{"formula": "TaSi2(0001) (P6422) on BaSiO3(001) (P212121)", "xc": "r2SCAN+rVV10", "remark": "this method failed a lab check: work of separation", "work of separation [J/m²]": 0.851}
{"formula": "infinite-layer SrCuO2", "sg": "P4/mmm", "case": "+2.25% shear strain between [110] and [001]", "measured": "unstrained SrCuO2 (Cmcm): highest zone-centre phonon 580 cm⁻¹ (single crystal, polarized far-infrared reflectivity fit)", "xc": "PET-OMAD-S (machine-learned potential)", "remark": "without LO-TO splitting", "top optical phonon [cm-1]": 509}
{"formula": "SrMnNiP2", "sg": "I-4m2", "case": "(101) surface, ending in P over Ni", "xc": "r2SCAN", "work function [eV]": 4.51}
{"formula": "Y5SbS5", "sg": "C2/m", "xc": "r2SCAN+rVV10", "unscreened plasma energy of free electrons [eV]": 3.71, "least unscreened plasma energy over polarisations [eV]": 3.16, "lowest plasmon [eV]": 1.61, "width of clear window above plasmon [eV]": 0.55, "sunlight absorbed by an opaque piece [%]": 62, "daylight through a 10 nm film [%]": 83}